{"formula": "SnO", "sg": "Pmn21", "case": "sheet, 1 layer", "xc": "r2SCAN+rVV10", "cleaving energy [J m-2]": 0.4}
{"formula": "Pb3Se2Te", "sg": "P-3m1", "xc": "GGA-PBEsol", "bulk modulus K [GPa]": 50}
{"formula": "ScCo5", "sg": "P6/mmm", "xc": "r²SCAN", "mass per unit volume [g/cm³]": 7.26, "energy above the convex hull of competing phases [meV/atom]": 47, "E_coh per atom [eV atom⁻¹]": 4.70}
{"formula": "Lu2WMoN6", "sg": "Pc", "xc": "r2SCAN+rVV10", "static dielectric constant ε_0": 46}
{"formula": "ordered Zr0.5Ti1.5N", "sg": "Amm2", "xc": "GGA-PBEsol", "room-temperature resistivity [μΩ·cm]": 28}
{"formula": "K3SbO3", "sg": "R3m", "xc": "r2SCAN+rVV10", "magnetic moment per atom [μB/atom]": 0.0}
{"formula": "Li7Ag5Se6", "sg": "C2", "xc": "HSE06", "calculated E_g (direct) [eV]": 1.85}
{"formula": "MnGeTe2", "sg": "R-3m", "xc": "r²SCAN", "maximum local magnetic moment [μB]": 4.42, "μ_0M_s [T]": 0.00, "energy change from FM to the most stable non-FM ordering [meV per magnetic atom]": -30}
{"formula": "Ta2VWC2", "sg": "P3m1", "xc": "GGA-PBEsol", "ρλ perpendicular to the c-axis [10⁻¹⁶ Ω m²]": 13.01, "c-axis resistivity–mean free path product [10⁻¹⁶ Ω m²]": 12.76, "ν (Hill average)": 0.280, "speed of sound (longitudinal, polycrystalline) [km/s]": 5.799, "v_t (polycrystal) [km/s]": 3.204, "Debye temperature from elastic constants [K]": 457.3}
{"formula": "Ta4VC5", "sg": "Immm", "xc": "GGA-PBEsol", "electronic density of states near the Fermi level (within about 0.2 eV) [states/eV per atom]": 0.396}
{"formula": "HfNb2N3", "sg": "I4/mmm", "xc": "optB88-vdW", "electronic density of states near the Fermi level (within about 0.2 eV) [states/eV per atom]": 0.372}
{"formula": "Gd2Pb", "sg": "P63/mmc", "xc": "r²SCAN", "bulk modulus B [GPa]": 56, "modulus of rigidity (G) [GPa]": 30, "modulus of elasticity in tension [GPa]": 77}
{"formula": "K4RhO4", "sg": "I4/m", "case": "species: H2O", "xc": "r²SCAN", "−ΔE_rxn for H2O uptake [eV per molecule]": 1.93, "first-step H2O uptake by mass [%]": 7.4}
{"formula": "BaMg2Au4", "sg": "I4/mmm", "xc": "PBEsol, quasi-harmonic to first order", "average linear thermal expansion coefficient at 300 K (PBEsol) [ppm/°C]": 21.2, "average Grüneisen parameter at 300 K (PBEsol)": 2.43, "thermal pressure coefficient αK_T at 300 K (PBEsol) [MPa/K]": 4.69}
{"formula": "PbFCl-type calcium hydride chloride", "experiment": "formation enthalpy = -504.2 kJ/mol (at 298 K)", "xc": "r2SCAN+rVV10", "heat of formation [eV atom⁻¹]": -1.8}
{"formula": "LiCu3Fe4O12", "sg": "Im-3", "xc": "r2SCAN+U", "heat of formation [eV atom⁻¹]": -1.2}
{"formula": "Ge2Sb2S5", "case": "2D sheet, two layers, turned 180°, S over a deeper S", "xc": "PBE0@PBE", "calculated band gap [eV]": 1.3}
{"formula": "PbSnNF", "sg": "Pmm2", "case": "sheet, 3 layers", "xc": "rev-vdW-DF2", "cleaving energy [J m-2]": 0.7}
{"formula": "SrAs2O6", "sg": "P-31m", "xc": "GGA-PBEsol", "remark": "without LO-TO splitting", "top zone-centre optical mode [cm^-1]": 727}
{"formula": "Hf3ZrN4", "sg": "R-3m", "xc": "PET-OMat-S (machine-learned potential)", "heat of formation [eV atom⁻¹]": -1.8}
{"formula": "Li2CuVS4", "sg": "P-42m", "xc": "HSE06", "calculated E_g (direct) [eV]": 2.64}
{"formula": "rosiaite (lead metaantimonate)", "xc": "AM05", "m_e* [m_0]": 0.41}
{"formula": "YZn3", "sg": "Pnma", "experiment": "volume = 18.62 Å³/atom (diffraction)", "xc": "r²SCAN", "V/N [A^3/atom]": 18}
{"formula": "antifluorite Rb2S", "sg": "Fm-3m", "xc": "GW (G₀W₀@PBE)", "calculated lowest direct band-gap energy E_dir [eV]": 3.932}